Experimental results

formula	unit cell volume (measured) [Å³]
PuSe (NaCl type, Fm-3m, Z = 4, 298 K)	194.4
BaAl2Ge2O8 (C2/c, Z = 8, diffraction)	1571
LiInSn (MgAgAs type, F-43m, 12 atoms per cell)	297.5
Fe2S3O12 (R-3, hexagonal axes, Z = 6, diffraction)	1301
U2PbSe5 (P21/c, 32 atoms per cell, diffraction)	822.3
Mg3MnNi2 (Ti2Ni type, Fd-3m, 96 atoms per cell, powder, X-ray and neutron diffraction)	1545
Al2Os (I4/mmm, Z = 2)	83.01
Mn4N (Pm-3m, Z = 1, diffraction)	57.83
Li3As (Na3As type, P63/mmc, 8 atoms per cell)	130.2
Sr2VO4 (K2NiF4 type, I4/mmm, Z = 2, powder, X-ray and neutron diffraction)	185.2
PrCu2In (MnCu2Al type, Fm-3m, Z = 4)	308.5
CdH7C5N3Cl2O3 (P-1, 42 atoms per cell, 150 K, diffraction)	489.1
H3C3N2 (P21/c, Z = 4, 200 K, diffraction)	322
NaYbS2 (rhombohedral alpha-NaFeO2 delafossite, R-3m, hexagonal axes, Z = 3, hexagonal setting, X-ray diffraction)	260.5
C4H4BrF (P21/c, 40 atoms per cell, 295 K, diffraction)	464.5
PuOs2 (MgZn2 type, P63/mmc, 12 atoms per cell)	214.4
ScCo3B2 (P6/mmm, 6 atoms per cell, diffraction)	61.62
Ca2CrN3 (P-1, Z = 2, 173 K, diffraction)	165.4
ZnAu (Pm-3m, 2 atoms per cell, diffraction)	32.46
C2H2O3N4 (P21/c, 44 atoms per cell, 150 K, diffraction)	451.5
NaP2H5O8 (P21/c, Z = 4, diffraction)	690.6
LiCaFeF6 (LiCaAlF6 type, P-31c, Z = 2)	222.4
Na2Ti3Cl8 (R3m, hexagonal axes, 39 atoms per cell, diffraction)	859.7
C6H3Br2O (C2, Z = 4, 90 K, diffraction)	654.3